Calculated properties

compound, space group, system, method, remark, result, lab value
Mg2Au3Sb, P-3m1, -, r2SCAN, -, atomic volume 19.5 Å^3/atom, -
rutile titania, "P4₂/mnm, #136", -, r2SCAN, -, hole Fröhlich coupling constant 2.56; stabilisation energy of the hole polaron 246 meV; hole effective mass including the polaron correction 3.7 mₑ; mean longitudinal optical phonon energy 93 meV, -
sodium disilicate, "Pbcn, #60", -, r2SCAN, -, energy offset between the first and second valence bands 0.00 eV, -
Sc2Mg2Zn, Cmmm, -, r2SCAN, -, atomic volume 22.1 Å^3/atom, -
ordered Hf₀.₅Zr₀.₅TaGe, "I4mm, #107", -, vdW-DF2, -, mean density of states in a window of roughly ±0.4 eV centred on EF 0.499 states/eV per atom, -
Sr₃In₂Sn₂, "C2/m, #12", -, HSE06, -, calculated band gap 0.00 eV, -
calcium magnesium pyrophosphate, "P-1, #2", Mg interstitial, r2SCAN with HSE06 band edges, further charges may be stable, "E_ZPL (hole capture, initial charge 0) 4.92 eV; relaxation energy E_rel (hole capture, initial charge 0) 3.15 eV; luminescence band maximum for radiative capture of a hole by the defect with charge 0 1.76 eV; luminescence band width at room temperature for capture of a hole by the defect with charge 0 1.10 eV", -
BiAuS₂, "P1, #1", -, r2SCAN+rVV10, -, average electron effective mass 0.37 mₑ, -
TaVGaC, "P-3m1, #164", -, r2SCAN, -, elastic stiffness constant C11 328 GPa; elastic stiffness constant C12 91.2 GPa; elastic stiffness constant C13 154 GPa; elastic stiffness constant C33 300 GPa; elastic stiffness constant C44 149 GPa; elastic stiffness constant C14 -9.1 GPa, -
wurtzite AlN, P63mc, Ga on Al's site next to Zr on Al's site, PBE0, -, "pairing energy ((Ga(Al)–Zr(Al))⁺¹ from Ga(Al)⁰ + Zr(Al)⁺¹, positive if bound) 0.02 eV; pairing energy ((Ga(Al)–Zr(Al))⁰ from Ga(Al)⁰ + Zr(Al)⁰, positive if bound) -0.01 eV; pairing energy ((Ga(Al)–Zr(Al))⁻¹ from Ga(Al)⁰ + Zr(Al)⁻¹, positive if bound) -0.04 eV", -
indium(III) sulfide, "R-3c, #167", -, GW (G0W0 from r2SCAN), -, calculated band gap 1.52 eV, "In2S3 (β, I41/amd): band gap 2.1 eV (indirect)"
copper(I) oxide, "P2₁/m, #11", electrons in the conduction band, r2SCAN + spin-orbit coupling, "The undoped crystal's own electrons and holes change the coefficient by 10 μV/K or more up to 10¹⁹ per cm³ at 300 K, up to 10¹⁹ at 600 K and up to 10²⁰ at 900 K, and the second set's often at heavier doping and lower temperature too. Those values, of which some even have their sign reversed, hang on the overlap, and on giving electrons and holes the same relaxation time. r2SCAN can close a real gap. HSE06 gives these bands a gap of 0.35 eV", (S²σ/τ)_max at room temperature 5.0 ×10¹⁰ W/(m K² s); (S²σ/τ)_max at T = 600 K 17 ×10¹⁰ W/(m K² s); (S²σ/τ)_max at T = 900 K 32 ×10¹⁰ W/(m K² s), -
HfTi₄N₄, "I4/m, #87", -, r2SCAN, -, formation energy -1.76 eV atom⁻¹, -
PbVO₃Cl, "Pnma, #62", evaluated at temperature T = 300 K, r2SCAN+rVV10, -, frequency ω at which the normalized cumulative κL reaches 50% 234 1/cm; frequency ω at which the normalized cumulative κL reaches 90% 477 1/cm, -
NaYGe₂Br₈, "P-1, #2", -, HSE06, -, calculated lowest direct bandgap 3.55 eV; calculated SOC-corrected band gap 3.53 eV, -
ilmenite-type zinc metasilicate, "R-3, #148", uniaxial strain ε = -0.75% along [1-100], MS1, -, atomic volume 9.1 Å^3/atom, unstrained ZnSiO3 (C2/c): volume 11.05 Å³/atom (diffraction)